First-principles data

NaInSe2 (space group No. 166), on the r2SCAN structure by HSE06 with spin-orbit coupling => calculated smallest direct gap 1.99 eV
CaMn4Si5O15 (space group P-1) by HSE => calculated smallest direct gap 4.48 eV
CrGeTe3 (space group No. 148) by r2SCAN+rVV10 => calculated smallest direct gap 1.01 eV, calculated Eg (with SOC) 0.36 eV; vs observed: band gap = 0.6 eV (indirect, approximate)
chalcopyrite Ga2AsP (space group No. 122) by GW (G0W0 from r2SCAN) => calculated smallest direct gap 2.13 eV, renormalisation factor Z at the valence-band maximum 0.78, Z factor at the conduction band edge 0.79, calculated Eg (with SOC) 2.07 eV, calculated smallest same-k valence-to-conduction gap with SOC 2.07 eV; vs observed: Ga2AsP (alloy, F-43m): band gap = 2.0 eV (300 K); GaP0.5As0.5 (alloy, F-43m): smallest direct gap = 2.04 eV (polycrystal, 1e+17 carriers per cm³, 300 K, electroreflectance)